Computed values

Task: estimate the DFT-r2SCAN result for beta-lithium orthophosphate (Pmn21, orthorhombic).
Answer: ΔHf -2.59 eV per atom
Experimentally, it has a formation enthalpy of -2.715 eV/atom (powder, 298.15 K, evaluated thermochemical data).

Task: estimate the DFT-r2SCAN result for Li2PdAg2 (R-3m).
Answer: ΔHf -0.21 eV per atom

Task: estimate the DFT-r2SCAN result for tetragonal tungstia (P4/ncc, tetragonal).
Answer: ΔHf -2.31 eV per atom
As measured, WO3 (monoclinic, P21/c) has a formation enthalpy of -842.7 kJ/mol (298 K).

Q: What does DFT (LDA) give for TiAgAl2 (P-6m2)?
A: The ΔHf is -0.25 eV per atom.

Q: What does DFT-r2SCAN give for CsCl-type OsAl?
A: The ΔHf is -0.44 eV per atom.
Measurements on it find a formation enthalpy of -77 kJ/mol (powder, direct synthesis calorimetry).

Q: What does optB86b-vdW give for orthorhombic antimony selenide iodide (SbSeI) (Pnma, orthorhombic)?
A: The ΔHf is -0.33 eV per atom.
In the lab, SbSeI (Pnma) shows a formation enthalpy of -22.3 kcal/mol (vapour pressure measurement).

Task: estimate the DFT-r2SCAN result for hexagonal lanthanum iridium germanide LaIr3Ge2 (P6/mmm, hexagonal).
Answer: ΔHf -0.72 eV per atom

Task: estimate the DFT-r2SCAN result for orthorhombic CsLuGeO4 (Pna21, orthorhombic).
Answer: ΔHf -2.55 eV per atom

Q: What does DFT-r2SCAN give for rhombohedral ScZrPS (R3m, rhombohedral)?
A: The ΔHf is -1.78 eV per atom.

Q: What does DFT-PBE give for cubic titanium nickel germanide Ti4Ni5Ge4 (P-43m, cubic)?
A: The ΔHf is -0.60 eV per atom.

Q: What does r²SCAN+U give for tetragonal beryllium chromate (BeCrO4) (I-4, tetragonal)?
A: The ΔHf is -2.04 eV per atom.

Q: What does DFT-PBEsol give for tetragonal rubidium indium phosphide RbIn4P2 (I4/mmm, tetragonal)?
A: The ΔHf is -0.10 eV per atom.

Q: What does DFT-PBE give for Th2TeI2 (R-3m)?
A: The ΔHf is -1.04 eV per atom.

Q: What does DFT-r2SCAN give for MgPdIn (Pnma)?
A: The ΔHf is -0.53 eV per atom.

Q: What does r²SCAN+U give for orthorhombic dimolybdenum pentoxide (Mo2O5) (Fddd, orthorhombic)?
A: The ΔHf is -1.85 eV per atom.

Task: estimate the DFT-r2SCAN result for cubic ordered LiMg0.5Hg0.5 (Fm-3m, cubic).
Answer: ΔHf -0.26 eV per atom

Q: What does MACE-MPA-0 (machine-learned potential) give for tetragonal vanadium zirconium nitride VZr2N3 (I4/mmm, tetragonal) (remark: not the ground state)?
A: The ΔHf is -1.45 eV per atom.

Task: estimate the DFT-r2SCAN result for cubic technetium manganese arsenide Tc2MnAs (Fm-3m, cubic).
Answer: ΔHf -0.18 eV per atom

Task: estimate the r²SCAN+rVV10 result for trigonal titanium indium nitride Ti2In12N (P-3m1, trigonal).
Answer: ΔHf -0.29 eV per atom

Q: What does r²SCAN+rVV10 give for orthorhombic silver gold iodide AgAu2I3 (C2221, orthorhombic)?
A: The ΔHf is -0.05 eV per atom.

Q: What does DFT-r2SCAN give for monoclinic calcium copper arsenide CaCu2As2 (C2/m, monoclinic)?
A: The ΔHf is -0.57 eV per atom.

Task: estimate the DFT-r2SCAN result for trigonal Lu4Mn intermetallic (P-3m1, trigonal).
Answer: ΔHf 0.12 eV per atom

Task: estimate the DFT-r2SCAN result for monoclinic Sr2Cd(CN)6 (C2, monoclinic).
Answer: ΔHf -0.15 eV per atom

Task: estimate the DFT-PBE result for ScRh3 (Pm-3m).
Answer: ΔHf -0.60 eV per atom
Measurements on it find a formation enthalpy of -206.8 kJ/mol (powder, direct synthesis calorimetry).

Task: estimate the r²SCAN+rVV10 result for triclinic LiOH·H2O (P1, triclinic).
Answer: ΔHf -1.34 eV per atom
Measurements on LiOH(H2O) (C2/m) find a formation enthalpy of -788.01 kJ/mol (298.15 K).

Task: estimate the DFT-r2SCAN result for trigonal rubidium cerium nickel arsenide RbCeNi2As2 (P-3m1, trigonal).
Answer: ΔHf -0.75 eV per atom

Task: estimate the r²SCAN+rVV10 result for BiAs9Te6 (R3m).
Answer: ΔHf 0.03 eV per atom

Task: estimate the DFT-r2SCAN result for cubic LuNiPb intermetallic (F-43m, cubic).
Answer: ΔHf -0.44 eV per atom

Task: estimate the DFT-r2SCAN result for hexagonal LaNiPb intermetallic (P-6m2, hexagonal).
Answer: ΔHf -0.45 eV per atom

Task: estimate the DFT-r2SCAN result for cubic sodium fluoride Na14F13 (Fm-3m, cubic).
Answer: ΔHf -2.76 eV per atom

Task: estimate the DFT-PBE result for rhombohedral MoSiC2 (R3m, rhombohedral) (remark: doubtful: it includes the strain energy of another functional's geometry).
Answer: ΔHf 0.25 eV per atom

Q: What does r²SCAN+rVV10 give for cubic hafnium tin boride Hf3SnB (Pm-3m, cubic)?
A: The ΔHf is -0.46 eV per atom.